{"compound": "VMnO₃-II", "method": "r²SCAN+U, with HSE06's ε∞", "top of the phonon spectrum at Γ with the LO–TO correction applied [cm^-1]": 798, "maximum refractive index n over all polarization directions": 2.74}
{"compound": "fcc Au(111)/rhombohedral NiBr₂(0001) interface, lattice match 2", "method": "r²SCAN+rVV10", "remark": "this method failed a lab check: work of separation", "W_sep [J/m2]": 0.470}
{"compound": "antifluorite dirubidium oxide", "method": "DFT (r2SCAN)", "shear modulus μ [GPa]": 10.6, "modulus of elasticity in tension [GPa]": 28}
{"compound": "BiCe₃O₄Cl₄", "space_group": "Pmm2, No. 25", "method": "r²SCAN+U", "electron effective mass for density of states calculations [m_0]": 2.0, "effective conduction band density of states (300 K) [cm^-3]": 7.1e+19, "splitting between the lowest CB and the next like-spin CB [eV]": 0.18, "opposite-spin CB edge relative to the overall CB minimum [eV]": 0.41, "density of states effective mass of holes [m_0]": 15, "effective density of states for holes at T = 300 K [cm^-3]": 1.4e+21}
{"compound": "praseodymium dihydride (PrH₂)", "space_group": "Fm3̄m, No. 225", "observed": "volume = 13.99 Å³/atom (diffraction)", "method": "DFT (r2SCAN)", "volume [Å^3/atom]": 14.3}
{"compound": "ZnSnS₂", "space_group": "P6₃mc, No. 186", "method": "optB88-vdW", "remark": "without LO-TO splitting", "highest Γ-point phonon frequency [cm^-1]": 343}
{"compound": "HfY₂Rb₂Se₆", "space_group": "C2/m, No. 12", "method": "r²SCAN+rVV10", "electron effective mass for density of states calculations [m_0]": 0.96, "effective conduction band density of states (300 K) [cm^-3]": 2.4e+19, "energy difference between the first and second conduction bands [eV]": 0.30, "m_h [m_0]": 0.69, "density of states effective mass of holes [m_0]": 1.5, "effective density of states for holes at T = 300 K [cm^-3]": 4.6e+19}
{"compound": "MgMnSi4O10", "space_group": "P4/ncc", "method": "r²SCAN+U", "remark": "has imaginary modes; without LO-TO splitting", "highest Γ-point phonon frequency [cm^-1]": 1293}
{"compound": "ordered Mg₀.₅Cd₀.₅S₀.₅Se₀.₅", "space_group": "R3m, No. 160", "system": "uniaxial [0001] strain of -0.75%", "method": "MACE-MPA-0 (machine-learned potential)", "E(ε) − E(0) [meV/atom]": 0.289, "uniaxial stress σ (positive in tension) [GPa]": -0.464}
{"compound": "2H-barium nickel trioxide", "system": "substitutional F on the O site (F(O))", "method": "r²SCAN with HSE06 band edges", "remark": "further charges may be stable", "charge-state transition level (+/0) referenced to the VBM [eV]": 1.78, "charge-state transition level (+/0) under the CBM [eV]": 1.47}
{"compound": "Rh₂CaSiP", "space_group": "I4mm, No. 107", "method": "DFT (r2SCAN)", "Re(ε) at 633 nm": -0.91, "imaginary part of the dielectric function at 633 nm": 18}
{"compound": "Au₂U", "space_group": "Cmmm, No. 65", "system": "ε_biax = +3% in the (001) plane", "observed": "unstrained Au2U (P-3m1): volume = 20.30 Å³/atom (diffraction)", "method": "DFT (r2SCAN)", "volume [Å^3/atom]": 21.5}